First-principles data

## ZrIrSi (Pnma)
PBEsol+SOC results
a-axis plasma energy: 2.2 eV
plasma energy ħω_p in the b direction: 2.7 eV
c-axis plasma frequency: 3.1 eV

## AgZn2GaSe4 (I-42m), neutral Ag vacancy defect (VAg)
r2SCAN+rVV10 results
vacancy-induced change in total magnetic moment: 0.00 Bohr magnetons

## MgNi11 (C2/m)
DFT (r2SCAN) results
elastic stiffness C44: 84.3 GPa
elastic stiffness C55: 82.5 GPa
elastic stiffness C66: 109 GPa
elastic stiffness C15: 37.8 GPa
elastic stiffness C25: -36.5 GPa
elastic stiffness C35: -1.9 GPa

## GaAl2N3 (Cm), (111) surface, ending in Ga2AlN3 over Al3N3 and, on the other side, ending in Al3N3 over Ga2AlN3
DFT (r2SCAN) results
average surface formation energy: 2.22 J m-2
energy of occupied surface states above the valence band maximum: 0.37 eV
empty surface state depth below E_C: 0.74 eV
average isotropic surface stress (positive = tensile): -1.7 N/m

## MoPt (Pmma), at 600 K
DFT (r2SCAN) results
cutoff frequency for 50% of the phonon heat transport: 112 cm-1
cutoff frequency for 90% of the phonon heat transport: 184 cm-1

## anti-K2NiF4-type Sr4P2O
r2SCAN+rVV10 results
rigidity modulus: 38.0 GPa
elastic modulus: 93.0 GPa
Poisson coefficient: 0.22
theoretical density: 3.90 g/cm³
K: 56.2 GPa
A^U: 0.20

## LaYSc2O6 (P4/mmm)
DFT (r2SCAN) results
conduction-band effective mass: 0.63 m₀

## Sc3Ir2 (I4/mmm)
r2SCAN+rVV10 results
bulk elastic modulus: 104 GPa

## Na3Er(PO4)2 (C2/m)
DFT (r2SCAN) results
remark: 4f levels left out
energy above the ground-state hull: 0.0 meV/atom
theoretical density: 4.11 g/cm³

## MgZnSe2 (Cm), interstitial H, in the growth that favours it most
r2SCAN+rVV10 with HSE06 band edges results
energy of formation for net charge +1 with the electron chemical potential at the VBM: 0.51 eV
energy of formation for net charge 0 with the electron chemical potential at the VBM: 2.70 eV
energy of formation for net charge -1 with the electron chemical potential at the VBM: 3.76 eV

## Cu2SiS3 (Cmc21), Si on S's site, site 4a at 0 0.34 0.84
hybrid DFT (HSE06) results
remark: further charges may be stable
(0/-1) level relative to the valence band maximum: 0.82 eV
(0/-1) level's depth below the conduction band minimum: 1.64 eV
(-1/-2) level relative to the valence band maximum: 1.85 eV
(-1/-2) level's depth below the conduction band minimum: 0.61 eV

## Sc2OSe2 (C2/m), holes
HSE06+SOC results
maximum S²σ/τ at 300 K: 6.6 ×10¹⁰ W/(m K² s)
maximum S²σ/τ at 600 K: 20 ×10¹⁰ W/(m K² s)
maximum S²σ/τ at 900 K: 36 ×10¹⁰ W/(m K² s)

## CeDyS3 (Pnma)
DFT (r2SCAN) results
bulk elastic modulus: 78 GPa

## VRh3 (Pmmn)
DFT (r2SCAN) results
volume per atom: 13.4 Å^3/atom
experimental value: VRh3 (Pm-3m): volume = 13.55 Å³/atom (diffraction)

## Ba3TeO6 (Fm-3m)
DFT (r2SCAN) results
density-of-states mass of conduction electrons: 0.41 m₀
effective density of states in the conduction band at 300 K: 6.6e+18 cm^-3
energy separation between the two lowest conduction bands: 0.24 eV
m_h*: 3.3 m₀
m_h* (DOS): 10 m₀
300 K effective density of valence-band states N_V: 8.4e+20 cm^-3

## SrTi(PO4)2 (C2/c), neutral O vacancy defect (VO), site 8f at 0.05 0.28 0.1, O-rich
DFT (r2SCAN) results
unrelaxed E_form: 4.86 eV
ΔM_tot: 0.0 Bohr magnetons

## AgAl11O17 (Ama2)
DFT (r2SCAN) results
hole effective mass along the c axis: 23 m₀
m_h* (∥ b): 39 m₀

## K2InTlI6 (R3)
MVS results
hole effective mass (harmonic mean over directions): 1.175 m₀

## PaBC (Cmcm)
DFT (r2SCAN) results
rigidity modulus: 145 GPa
elastic modulus: 357 GPa

## W5Cu (Cmmm)
DFT (PBEsol) results
computed E_gap: 0.00 eV

## (112) FeCo3 surface (Immm)
DFT (r2SCAN) results
surface formation energy: 2.73 J m-2

## Co2Ni5Pt5 (C2/m)
DFT (r2SCAN) results
bulk elastic modulus: 232 GPa

## Ba6O3NF2 (C2/m)
DFT (r2SCAN) results
bulk elastic modulus: 63 GPa

## La2Ni4InAs3 (P-4m2)
DFT (r2SCAN) results
reflectance dip wavelength: 720 nm
reflectivity at the dip: 42 %